First-principles data

As measured, PbZr0.2Ti0.8O3 (alloy, P4mm) has a static permittivity of 75 (film, 100 nm, 293 K, out-of-plane capacitance at 10 kHz). PZT 20/80 (Pb5ZrTi4O15) in Cmm2 was studied in r²SCAN, where its static ε_r equals 58.3.
Within PBEsol, ZrMo2O8 in C2/c (-2.4% uniaxial strain along [010]) is found to have a static ε_r of 14.1.
Within r²SCAN, CaSb2O6 in C2/m is found to have a static ε_r of 9.7.
Within r2SCAN+D3(BJ), Be6S5O in P31m (biaxial ε_∥ = -0.8%, (0001) plane) is found to have a static ε_r of 7.5.
Ba2MgSbAs in Cmc21 was studied in r2SCAN and r2SCAN+rVV10, where its static ε_r equals 16.3.
Within r2SCAN and PBEsol+U, GaCrSe3 in Pnma is found to have a static ε_r of 11.1.
monazite-type calcium selenate was studied in r²SCAN, where its static ε_r equals 9.3.
La2SiO4(CN2) in P21/c was studied in r²SCAN, where its static ε_r equals 15.4.
calcium hexafluoroarsenate (Ca(AsF6)2) in I-42d was studied in r²SCAN, where its static ε_r equals 3.8.
Ga2GeTe in I-42d was studied in r2SCAN and r2SCAN+rVV10, where its static ε_r equals 16.1.
Within r²SCAN, Ba3CaGe2O6 in P-3m1 (remark: has imaginary modes) is found to have a static ε_r of 16.7.
Within PBEsol, K2PtS2 in Immm is found to have a static ε_r of 9.3.
Measurements on BaY2ZnO5 (Pnma) find a static permittivity of 15.4 (ceramic, at 10 GHz). BaY2ZnO5 in Pnma was studied in r2SCAN0, where its static ε_r equals 17.8.
ScGa4AlN6 in P3m1 was studied in PBEsol, where its static ε_r equals 10.9.
In experiments on LiIO3 (P63), the static permittivity is 6.6 (for longitudinal-wave transducer element). lithium iodate (LiIO3) in P63 was studied in r²SCAN, where its static ε_r equals 7.6.
AuScO3 in Cmmm was studied in r²SCAN, where its static ε_r equals 16.4.